Simulation summary

At the PET-OMat-S (machine-learned potential) level, TiIrCoAl (space group P4mm, no. 99) shows a lowest optical phonon at the zone centre (negative if imaginary) of 139.5 cm⁻¹.

According to SevenNet-l3i5 (machine-learned potential), BAlAsBi (space group P3m1) (on the lattice of BAlAsSb) has a lowest optical phonon at the zone centre (negative if imaginary) of 66.32 cm⁻¹.

At the SevenNet-l3i5 (machine-learned potential) level, Ce2AuO4 (space group I4/mmm, no. 139) shows a lowest optical phonon at the zone centre (negative if imaginary) of -149.9 cm⁻¹.

According to DFT-PBEsol, In3NP2 (space group Imm2, no. 44) has a lowest optical phonon at the zone centre (negative if imaginary) of 62.55 cm⁻¹.

According to DFT-PBEsol, WTaGe2Si2 (space group P4mm) has a lowest optical phonon at the zone centre (negative if imaginary) of 127.6 cm⁻¹, a resistivity from phonons at 300 K (in the basal plane) of 12.73 μΩ cm, a resistivity from phonons at 300 K (along c) of 42.48 μΩ cm, an electron-phonon coupling constant λ of 0.199 and an electrons' mean free path at 300 K of 13.58 nm.

According to DFT-PBEsol, HT-lithium cobalt oxide has a lowest optical phonon at the zone centre (negative if imaginary) of 247.1 cm⁻¹.

At the vdW-DF-C09 level, CdAg2S2 (space group P-3m1, no. 164) shows a lowest optical phonon at the zone centre (negative if imaginary) of 87.01 cm⁻¹.

At the MACE-MPA-0 (machine-learned potential) level, lithium peroxide (LiO) (space group P42/mmc, no. 131) (on the lattice of AgO) shows a lowest optical phonon at the zone centre (negative if imaginary) of 128.4 cm⁻¹.

At the rVV10 level, RuPtAgAl (space group F-43m) shows a lowest optical phonon at the zone centre (negative if imaginary) of 130.4 cm⁻¹.

At the PET-MAD-S 1.6 (machine-learned potential) level, GaAlNP (space group Pmm2, no. 25) shows a lowest optical phonon at the zone centre (negative if imaginary) of 162.2 cm⁻¹.

According to DFT-PBEsol, wurtzite gallium nitride (-2.25% biaxial strain in the (0001) plane) has a lowest optical phonon at the zone centre (negative if imaginary) of 132.4 cm⁻¹, a mean lattice thermal conductivity at 300 K of 263.1 W/(m K), a lattice thermal conductivity across the c axis at 300 K of 264.1 W/(m K), a lattice thermal conductivity along the c axis at 300 K of 261.1 W/(m K) and a mean lattice thermal conductivity at 300 K with a single isotope of each element of 350.4 W/(m K). Experiment gives GaN (P63mc) a thermal conductivity of 2 W/(cm K) (single crystal, 1e+18 carriers per cm³, in the basal plane, 298 K, n-type, laser flash). Experiment gives unstrained GaN (P63mc) a thermal conductivity of 200 W/(m K) (along c). Experiment gives unstrained GaN (hexagonal, P63mc) a thermal conductivity of 210 W/(m K).

According to revPBE, cubic lithium sulfide (+3% shear strain between [110] and [001]) has a lowest optical phonon at the zone centre (negative if imaginary) of 288.8 cm⁻¹.

According to DFT-PBEsol, tungsten phosphide (WP) (space group P-6m2, no. 187) (+1.5% biaxial strain in the (0001) plane) has a lowest optical phonon at the zone centre (negative if imaginary) of 388.9 cm⁻¹.

According to DFT (LDA), InB3P4 (space group I-42m, no. 121) has a lowest optical phonon at the zone centre (negative if imaginary) of 148.5 cm⁻¹.

At the DFT (r2SCAN) level, AlB2-type magnesium diboride shows a lowest optical phonon at the zone centre (negative if imaginary) of 340.5 cm⁻¹, a resistivity from phonons at 300 K (in the basal plane) of 6.691 μΩ cm, a resistivity from phonons at 300 K (along c) of 6.430 μΩ cm, an electron-phonon coupling constant λ of 0.690 and an electrons' mean free path at 300 K of 18.29 nm. Measurements on MgB2 (P6/mmm) find a resistivity of 9.6 μΩ cm (polycrystal, 300 K), a resistivity of 10 μΩ cm (AlB2 type, 300 K, clean sample) and an electron–phonon coupling constant of 0.9 (by McMillan's formula, from measured Tc and average phonon energy, mu* = 0.1 assumed).

At the PET-OMat-S (machine-learned potential) level, TiTaVC3 (space group I4mm) shows a lowest optical phonon at the zone centre (negative if imaginary) of 173.4 cm⁻¹.

According to PET-OMat-S (machine-learned potential), MoTa2C3 (space group P-3m1, no. 164) has a lowest optical phonon at the zone centre (negative if imaginary) of 84.10 cm⁻¹.

At the AM05 level, hexagonal zinc sulfide (+1% uniaxial strain along [0001]) shows a lowest optical phonon at the zone centre (negative if imaginary) of 73.29 cm⁻¹.

At the MACE-MPA-0 (machine-learned potential) level, Ag2BC2 (space group I4/mmm) (remark: doubtful: it relaxed to a cell whose proportions differ from the given one's by over 8%) shows a lowest optical phonon at the zone centre (negative if imaginary) of 58.05 cm⁻¹.

At the PET-OMat-S (machine-learned potential) level, MgCuP (space group P63/mmc, no. 194) shows a lowest optical phonon at the zone centre (negative if imaginary) of 71.24 cm⁻¹.

According to PBE+D3(BJ), gamma-gallium selenide has a lowest optical phonon at the zone centre (negative if imaginary) of 55.18 cm⁻¹.

According to DFT-PBEsol, B3 aluminum phosphide (+3% biaxial strain in the (001) plane) has a lowest optical phonon at the zone centre (negative if imaginary) of 415.0 cm⁻¹, a mean lattice thermal conductivity at 300 K of 82.03 W/(m K), a lattice thermal conductivity across the c axis at 300 K of 85.65 W/(m K), a lattice thermal conductivity along the c axis at 300 K of 74.78 W/(m K) and a mean lattice thermal conductivity at 300 K with a single isotope of each element of 82.03 W/(m K). As measured, unstrained AlP (sphalerite, F-43m) has a thermal conductivity of 92 W/(m K) (300 K). As measured, unstrained AlP (zincblende, F-43m) has a thermal conductivity of 90 W/(m K) (298 K).

At the DFT-PBEsol level, ordered W0.5Mo0.5N (space group Pmm2, no. 25) shows a lowest optical phonon at the zone centre (negative if imaginary) of 111.7 cm⁻¹.

According to PET-OMat-S (machine-learned potential), HfNbTiN3 (space group I4mm, no. 107) has a lowest optical phonon at the zone centre (negative if imaginary) of 122.3 cm⁻¹.

According to DFT-PBE, α-lithium oxide has a lowest optical phonon at the zone centre (negative if imaginary) of 431.9 cm⁻¹.

According to DFT-PBEsol, lanthanum oxyselenide (La2O2Se) (space group P-3m1, no. 164) (+0.75% uniaxial strain along [0001]) has a lowest optical phonon at the zone centre (negative if imaginary) of 103.5 cm⁻¹, a mean lattice thermal conductivity at 300 K of 10.19 W/(m K), a lattice thermal conductivity across the c axis at 300 K of 10.94 W/(m K), a lattice thermal conductivity along the c axis at 300 K of 8.689 W/(m K) and a mean lattice thermal conductivity at 300 K with a single isotope of each element of 10.41 W/(m K).

According to SevenNet-l3i5 (machine-learned potential), ordered K0.5Li0.5BiO3 (space group R32, no. 155) has a lowest optical phonon at the zone centre (negative if imaginary) of -176.0 cm⁻¹.

According to DFT-PBEsol, α-quartz silica (space group P3121, no. 152) has a lowest optical phonon at the zone centre (negative if imaginary) of 121.5 cm⁻¹, a mean lattice thermal conductivity at 300 K of 5.117 W/(m K), a lattice thermal conductivity across the c axis at 300 K of 4.053 W/(m K), a lattice thermal conductivity along the c axis at 300 K of 7.244 W/(m K) and a mean lattice thermal conductivity at 300 K with a single isotope of each element of 5.127 W/(m K). In the lab, SiO2 (P3121) shows a thermal conductivity of 7.6 W/(m K) (quartz, 293 K), a thermal conductivity of 6.21 W/(m K) (in the basal plane, 300 K, TPRC recommended value from measurements) and a thermal conductivity of 10 W/(m K) (low quartz, single crystal, along c, 298 K).

According to PET-MAD-S 1.6+D3(BJ) (machine-learned potential), H4InNF4 (space group I4/mcm, no. 140) has a lowest optical phonon at the zone centre (negative if imaginary) of -448.4 cm⁻¹.

At the DFT (r2SCAN) level, calcium carbide (CaC2) (space group I4/mmm, no. 139) (+1.6% biaxial strain in the (100) plane) shows a lowest optical phonon at the zone centre (negative if imaginary) of 230.9 cm⁻¹.

At the DFT (r2SCAN) level, Hf2TiO6 (space group Immm) shows a lowest optical phonon at the zone centre (negative if imaginary) of -173.1 cm⁻¹.

At the DFT (r2SCAN) level, calcium cyanamide (CaCN2) (space group R-3m, no. 166) shows a lowest optical phonon at the zone centre (negative if imaginary) of 252.4 cm⁻¹.